YbNi4As2 (P42/mnm, Z = 2, powder X-ray diffraction) | measured | unit cell volume 195 Å³
Ca2AsClO4 (Pbcm, Z = 4, diffraction) | measured | unit cell volume 497 Å³
YbNi5 (P6/mmm, Z = 1, diffraction) | measured | unit cell volume 80 Å³
SrTeO3 (C2, 120 atoms per cell, 295 K, diffraction) | measured | unit cell volume 2150 Å³
CaB3H5O8 (P21, Z = 4, diffraction) | measured | unit cell volume 564 Å³
TaN (δ, NaCl type, Fm-3m, Z = 4, 298 K) | measured | unit cell volume 82 Å³
Sc3CoC4 (orthorhombic high-temperature phase, Immm, 16 atoms per cell, 300 K, synchrotron powder XRD) | measured | unit cell volume 178 Å³
Ca4Al2H22CO20 (P1, Z = 1, diffraction) | measured | unit cell volume 433 Å³
Nd2Tl (P63/mmc, Z = 2, diffraction) | measured | unit cell volume 180 Å³
YBO3 (Cmcm, Z = 12, diffraction) | measured | unit cell volume 654 Å³
ScPd3 (Pm-3m, Z = 1, diffraction) | measured | unit cell volume 63 Å³
CuH6C4N3 (P42/n, 112 atoms per cell, 293 K, diffraction) | measured | unit cell volume 1110 Å³
BaHo2O4 (Pnma, Z = 4, 0.2 K, neutron powder diffraction) | measured | unit cell volume 433 Å³
AsCS3BrNF6 (P-1, 26 atoms per cell, 198 K, diffraction) | measured | unit cell volume 455 Å³
CdPd3O4 (NaxPt3O4 type, Pm-3n, 16 atoms per cell) | measured | unit cell volume 189 Å³
InLiTe2 (chalcopyrite, I-42d, 16 atoms per cell) | measured | unit cell volume 510 Å³